Formula, Space group, experiment, Method, Remark, Result
CoAl2O4, Fd-3m, "ordered moment = 1.9 μB (spinel, for Co, 3 K, neutron powder diffraction); CoAl2O4 (Fd-3m): band gap = 3.9 eV (powder, nanostructure, diffuse reflectance)", HSE06, -, calculated Eg^dir 5.161 eV; highest spin moment of any atom 2.493 μB
TiNbC, P3m1, -, PET-OMAD-S (machine-learned potential), -, lowest Γ-point phonon frequency excluding acoustic modes (imaginary reported as negative) 212.3 cm^-1
CaGa2Se4, I-4, -, PBEsol, -, calculated electronic band gap 2.11 eV
KTcO(PO4), Pna21, -, r2SCAN, the magnetic order is undecided, maximum local magnetic moment 1.51 μB; spontaneous magnetization 0.00 T; energy of the lowest non-ferromagnetic order relative to the ferromagnetic state -144 meV per magnetic atom